## LiBr7 (P-1)
r²SCAN+rVV10 results
occupation n_4p per Br atom: 5.1
normalized first moment of the occupied Br 4p projected density of states about the VBM: -2.08 eV

## Zn2Ni3Sb (P-3m1)
r2SCAN results
Ni 3d PDOS at EF (states/eV/Ni atom): 0.54
Zn 3d PDOS at EF (states/eV/Zn atom): 0.009
Sb 5s PDOS at EF (states/eV/Sb atom): 0.049
Sb 5p PDOS at EF (states/eV/Sb atom): 0.39

## Th2N3H (P3m1)
r2SCAN results
principal component of the electric field gradient at the hydrogen site: 3.78 ×10²¹ V/m²
asymmetry parameter η of the H EFG tensor: 0.00
abs(CQ) for H: 0.261 MHz
highest NQR transition frequency for H: 0.196 MHz

## V4AuCuC2 (P-6m2), neutral V vacancy (site 2 of 2), 32-atom cell, from the pure elements
MACE-MPA-0 (machine-learned potential) results
energy of formation: 3.18 eV

## amorphous O0.625Al0.25Hf0.125, Si_O, mean value for the sites sampled
HSE06 results
remark: this method missed its lab check; a learned potential made the glass; often inside a band
vertical level position in the gap measured from EV, charge change -1 to -2: 5.51 eV
E_CBM − ε_vert(-1→-2): 0.22 eV

## PtZrHf2 (P4/mmm)
r2SCAN results
D(EF) with spin-orbit interaction: 0.79 per eV per atom
cohesive energy with SOC: 6.26 eV per atom

## KIrP2O8 (C2/m)
r2SCAN results
hole effective mass along [010]: 6.1 m0
hole effective mass mh* at 7° from the (100) normal: 6.8 m0
hole effective mass mh* at 7° from [001]: 34 m0

## Ni4Pt4RuFe (P4mm), biaxially strained by -0.75% in the (110) plane
PBEsol results
total magnetic moment per atom: 0.61 μB/atom

## Pd/Si(111) contact
r2SCAN results
interfacial energy per unit area (γ_int): -4.49 J m⁻²

## titanium diselenide (R-3m)
LDA results
computed E_gap: 0.00 eV
measured: TiSe2 (1T, normal state (1x1x1), P-3m1): band gap 0.08 eV (300 K, ARPES)

## Sc2NdNa3Te6 (C2/m), Mg_Sc
HSE06 results
remark: 4f levels left out
charge-state transition level (0/-) referenced to the VBM: 0.02 eV
charge-state transition level (0/-) under the CBM: 1.49 eV

## K6H4IBr (C2/m)
PBEsol results
remark: doubtful
electron effective mass m*: 0.58 m0

## V2Hf(1 1 0) surface (I4122), outermost layer 2 V, subsurface Hf and, on the other side, outermost layer Hf, subsurface 2 V
r2SCAN results
mean surface energy γ: 2.36 J m⁻²
mean tensile surface stress τ (in-plane average): 0.7 N/m

## Hg2MgS3 (Cc)
PET-OMat-S (machine-learned potential) results
lowest optical-branch frequency at the BZ center (negative for an imaginary mode): 25.61 cm⁻¹

## Ga3AgPd4Ca2 (P-4m2)
r2SCAN results
shear elastic modulus: 22.0 GPa
E-modulus: 61.3 GPa
Poisson's ratio σ: 0.39
crystal density: 7.21 g/cc
B: 92.8 GPa
universal elastic anisotropy index: 0.87

## ZrCrKS4 (Pm)
r2SCAN results
energy above the hull (EAH): 0.0 meV atom⁻¹
E_coh: 4.66 eV per atom
crystal density: 3.02 g/cc

## AlGa2In4As7 (C2), biaxially strained by -1.6% in the (001) plane
HSE06 results
computed smallest valence-to-conduction band gap at the same k-point: 1.004 eV
energy difference ΔE with respect to the unstrained lattice: 5.017 meV atom⁻¹
mean in-plane stress (negative in compression): -1.877 GPa

## NaCl-type potassium iodide
r²SCAN+rVV10 results
bulk modulus: 14 GPa
measured: bulk modulus 11.7 GPa (rocksalt, 293 K)

## K4Ta3NbO12 (R-3m), Ca substituting for K (site 1 of 2), 1 in 8
rMS-RPBEl results
remark: doubtful: it includes the strain energy of another functional's geometry
substitution energy E_sub: -1.90 eV

## Sc2NaRbS4 (P-6m2)
WC results
computed smallest valence-to-conduction band gap at the same k-point: 2.390 eV

## Sn5Au6 (C2/m)
MACE-MPA-0 (machine-learned potential) results
bulk modulus: 55 GPa

## Co3W3C (Fd-3m)
r2SCAN results
total spin magnetic moment with spin-orbit coupling: 5.00 μB per formula unit

## AgCeOS (P4/nmm)
PBEsol results
total magnetic moment per atom: 0.25 μB/atom

## Al2AgCuCo4 (Cmmm), biaxially strained by +1.5% in the (001) plane
r2SCAN results
lowest optical-branch frequency at the BZ center (negative for an imaginary mode): 92.05 cm⁻¹

## melanothallite (Cu2OCl2)
r²SCAN+U results
average net Bader charge per Cu atom: 1.10 e
average net Bader charge per O atom: -1.11 e
average net Bader charge per Cl atom: -0.54 e

## tetragonal KNbO4Rb2 (I-42m, no. 121), neutral rubidium on the potassium site, 32-atom supercell
r²SCAN0 results
computed largest spacing between adjacent energy levels near the Fermi level: 5.697 eV
computed occupied-unoccupied gap: 5.697 eV

## Sr3EuN2I2 (P3m1)
r²SCAN+rVV10 results
effective mass of electrons in the (001) plane: 0.61 m0
electron effective mass along [001]: 13 m0

## Pb2Cs2O3 (R-3m)
GAM results
remark: without LO-TO splitting
maximum zone-center phonon frequency (no LO-TO splitting): 562 cm⁻¹

## Nb13ZrN (P4/mmm), spin-orbit: if heavy
r²SCAN with the coupling to phonons results
linear specific heat coefficient γel (r2SCAN, incl. any SOC correction): 109.39 mJ/(mol K²)

## InMg2NaSe4 (Aem2)
PET-MAD-S 1.6+D3(BJ) (machine-learned potential) results
cell volume per atom: 27.7 Å³ per atom

## TiMn2Sr3O9 (P-3m1), at 300 kelvin
r²SCAN+U results
lattice heat conductivity: 8.1 W m⁻¹ K⁻¹
κL (isotopically pure): 8.1 W m⁻¹ K⁻¹
phonon thermal conductivity for a grain size of 100 nm: 6.3 W m⁻¹ K⁻¹
thermal diffusivity of the lattice: 2.8 mm²/s
ρc_v: 2.91 MJ/(m³ K)
mode-heat-capacity-weighted average anharmonic linewidth as a percentage of frequency: 2.5

## NiP (Pbca)
HSE06+SOC results
undoped Seebeck coefficient α at 300 K (scattering rate ∝ DOS): -12 μV K⁻¹
undoped Seebeck coefficient α at 600 K (scattering rate ∝ DOS): -18 μV K⁻¹
undoped Seebeck coefficient α at 900 K (scattering rate ∝ DOS): -18 μV K⁻¹